Calculations on La5As4Te in Immm with r2SCAN+rVV10 yield a ΔE_f of -1.86 eV per atom. With MS-B86bl, we obtain for tetragonal CaAl2Te4 in #97 a ΔE_f of -0.81 eV per atom. Calculations on Sn2BiF in P1 with r2SCAN+rVV10 yield a ΔE_f of -0.86 eV per atom. With r²SCAN, we obtain for monoclinic Ag3SeF in #14 a ΔE_f of -0.58 eV per atom. As measured, ZrAl (Cmcm) has a formation enthalpy of -106 kJ/mol, or -0.5493 eV/atom (Knudsen effusion). With r²SCAN, we obtain for orthorhombic ZrAl in #55 a ΔE_f of -0.46 eV per atom. Calculations on trigonal Y10Si6B in #162 with r²SCAN yield a ΔE_f of -0.72 eV per atom. Calculations on orthorhombic Ba2BeP2 in #72 with r2SCAN+rVV10 yield a ΔE_f of -1.08 eV per atom. With r2SCAN+U, we obtain for SrCuZnF6 in C2 a ΔE_f of -2.89 eV per atom. With r²SCAN, we obtain for monoclinic Sr2PtSbO6 in #12 a ΔE_f of -2.04 eV per atom. With r²SCAN, we obtain for Fe15Si in Pm-3m a ΔE_f of -0.07 eV per atom. Calculations on monoclinic Tl2CeP2S7 in #14 with optB88-vdW yield a ΔE_f of -0.80 eV per atom. Calculations on monoclinic In3PAs2 in #6 (Pm ordering, 44% unlike pairs) with PET-OMat-S (machine-learned potential) yield a ΔE_f of -0.23 eV per atom. With r²SCAN, we obtain for triclinic Cu3(P2O7)2 in #2 a ΔE_f of -1.74 eV per atom. With r²SCAN, we obtain for orthorhombic CsNaMgPb in #40 a ΔE_f of -0.15 eV per atom. Calculations on tetragonal ScTiCu4In2 in #107 with optPBE-vdW (remark: doubtful: it includes the strain energy of another functional's geometry) yield a ΔE_f of -0.09 eV per atom. With PET-OMAD-S (machine-learned potential), we obtain for tetragonal Cs4BaSr3Bi4 in #121 a ΔE_f of -0.73 eV per atom. Measurements on CdSnP2 (I-42d) find a formation enthalpy of -89.8 kJ/mol. Calculations on cadmium tin diphosphide chalcopyrite with HSE yield a ΔE_f of -0.17 eV per atom. Calculations on trigonal Mg2SiS4 in #164 with r²SCAN yield a ΔE_f of -1.30 eV per atom. With MACE-MPA-0 (machine-learned potential), we obtain for ZrCu2Si in P63/mmc a ΔE_f of -0.37 eV per atom. With r²SCAN, we obtain for Ni4O7 in P3m1 a ΔE_f of -0.79 eV per atom. With r²SCAN, we obtain for tetragonal PaFeAsN in #129 a ΔE_f of -1.26 eV per atom. Calculations on SrHfN2 in P4/nmm with r²SCAN yield a ΔE_f of -1.62 eV per atom. With r²SCAN, we obtain for tetragonal LiLa2CuO2Se2 in #115 a ΔE_f of -2.47 eV per atom. Calculations on VCoIr2 in P4/mmm with r²SCAN yield a ΔE_f of -0.39 eV per atom. Calculations on trigonal ScAgTe2 in #156 with r²SCAN yield a ΔE_f of -0.92 eV per atom. Calculations on rhombohedral NaAl(CO3)2 in #148 with r²SCAN yield a ΔE_f of -2.09 eV per atom. Calculations on orthorhombic W5Mn in #65 with GGA-PBEsol yield a ΔE_f of 0.09 eV per atom. Calculations on monoclinic dibismuth tetroxide in #15 with r2SCANh yield a ΔE_f of -1.05 eV per atom. Experimentally, La2S3 (Pnma) has a formation enthalpy of -1287 kJ/mol (orthorhombic). Calculations on orthorhombic lanthanum(III) sulfide in #62 with r2SCAN+rVV10 yield a ΔE_f of -2.53 eV per atom. With TPSS, we obtain for monoclinic Au2CdSiSeS2Te in #8 (remark: doubtful: it includes the strain energy of another functional's geometry) a ΔE_f of -0.17 eV per atom. Calculations on monoclinic Rb3NpSb2Te6 in #12 with r2SCAN+rVV10 yield a ΔE_f of -0.88 eV per atom. Calculations on rhombohedral NiPtF2 in #166 with r2SCAN+rVV10 yield a ΔE_f of -1.18 eV per atom.